With DFT-r2SCAN, we obtain for hexagonal Zr6RuGa2 intermetallic (space group P-62m) an energy above hull of 40 meV/atom, a cohesive energy of 5.60 eV/atom, a states at Fermi level of 0.97 per eV per atom, an unenhanced Sommerfeld coefficient of 20.61 mJ/(mol K²) and a density of 7.17 g/cm³.
With PBEsol+DMFT, we obtain for hexagonal VCu2 intermetallic (space group P6/mmm) an electronic heat capacity coefficient γ of 4.038 mJ/(mol K²).
Calculations on LiZrCoSi (space group P-43m) with PBEsol+DMFT yield an electronic heat capacity coefficient γ of 4.788 mJ/(mol K²).
With DFT-r2SCAN, we obtain for tetragonal Ru2TaIn intermetallic (space group P4/mmm) an energy above hull of 16 meV/atom, a cohesive energy of 6.15 eV/atom, a states at Fermi level of 0.27 per eV per atom, an unenhanced Sommerfeld coefficient of 2.52 mJ/(mol K²), a density of 12.85 g/cm³ and a formation energy with spin-orbit coupling of -0.421 eV/atom.
Calculations on orthorhombic titanium iridium carbide Ti6IrC4 (space group Cmcm) with DFT-r2SCAN yield an energy above hull of 36 meV/atom, a cohesive energy of 6.91 eV/atom, a states at Fermi level of 0.26 per eV per atom, an unenhanced Sommerfeld coefficient of 6.8 mJ/(mol K²), a density of 6.69 g/cm³ and a formation energy with spin-orbit coupling of -0.933 eV/atom.
With PBEsol+DMFT, we obtain for mu-phase Ni6Ta7 an electronic heat capacity coefficient γ of 34.10 mJ/(mol K²).
Calculations on monoclinic Y2Si2O7 (yttrium pyrosilicate) (space group C2) with a learned potential, quasi-harmonic to first order, at constant pressure, without any electrons' part, on a structure that the potential relaxed and DFT didn't yield a heat capacity at constant pressure at 300 K by a learned potential of 188 J/(mol K).
Calculations on rhombohedral RbAsF6 (rubidium hexafluoroarsenate) (space group R-3) with DFT-r2SCAN yield a vibrational entropy (50 K) of 38.4 J/(mol K), a vibrational entropy (100 K) of 86.4 J/(mol K), a vibrational entropy (200 K) of 161.6 J/(mol K), a vibrational entropy (298 K) of 219.2 J/(mol K), a vibrational entropy (600 K) of 341.6 J/(mol K) and a vibrational entropy (1000 K) of 439.2 J/(mol K). Experimentally, it has a standard entropy of 224.5 J/(mol K) (298.15 K, adiabatic calorimetry).
Calculations on BiInS (space group C2/m) with r2SCAN+rVV10 yield an isochoric heat capacity (50 K) of 33.3 J/(mol K), an isochoric heat capacity (100 K) of 53.4 J/(mol K), an isochoric heat capacity (200 K) of 67.5 J/(mol K), an isochoric heat capacity (298 K) of 71.4 J/(mol K), an isochoric heat capacity (600 K) of 73.8 J/(mol K) and an isochoric heat capacity (1000 K) of 74.4 J/(mol K).
Calculations on tetragonal barium gold tin antimonide Ba2Au4SnSb3 (space group P-4m2) with r2SCAN+rVV10 yield an energy above hull of 7 meV/atom, a cohesive energy of 3.83 eV/atom, a states at Fermi level of 0.28 per eV per atom, an unenhanced Sommerfeld coefficient of 6.5 mJ/(mol K²), a density of 9.80 g/cm³ and a formation energy with spin-orbit coupling of -0.676 eV/atom.
Calculations on trigonal AsCo2O6 (space group P-31m) with PBEsol+DMFT yield an electronic heat capacity coefficient γ of 39.258 mJ/(mol K²).
With DFT-r2SCAN, we obtain for Ti2FeNiPt2Al2 (space group P-4m2) an energy above hull of 0.0 meV/atom, a cohesive energy of 5.47 eV/atom, a states at Fermi level of 0.51 per eV per atom, an unenhanced Sommerfeld coefficient of 9.52 mJ/(mol K²), a density of 9.76 g/cm³ and a formation energy with spin-orbit coupling of -0.810 eV/atom.
With PBEsol+DMFT, we obtain for tetragonal TiTaCu intermetallic (space group P4/nmm) an electronic heat capacity coefficient γ of 6.960 mJ/(mol K²).
With DFT-r2SCAN, we obtain for cubic LaYPt4 intermetallic (space group F-43m) an energy above hull of 41 meV/atom, a cohesive energy of 6.28 eV/atom, a states at Fermi level of 0.25 per eV per atom, an unenhanced Sommerfeld coefficient of 3.48 mJ/(mol K²), a density of 14.45 g/cm³ and a formation energy with spin-orbit coupling of -1.131 eV/atom.
With PBEsol+DMFT, we obtain for orthorhombic CHfN2Nb2 (space group Immm) (lattice parameters set to HfZr2CN2 values) an electronic heat capacity coefficient γ of 4.698 mJ/(mol K²).
With PET-OMAD-S (machine-learned potential), we obtain for cubic hafnium zirconium oxide HfZr3O (space group Pm-3m) a lowest optical phonon at the zone centre (negative if imaginary) of 125.2 cm⁻¹, a mean linear thermal expansion coefficient at 300 K of 7.191 10⁻⁶/K, a mean Grüneisen parameter at 300 K of 1.289, a heat capacity at constant pressure at 300 K of 114.10 J/(mol K) and an entropy at 298.15 K of 163.15 J/(mol K).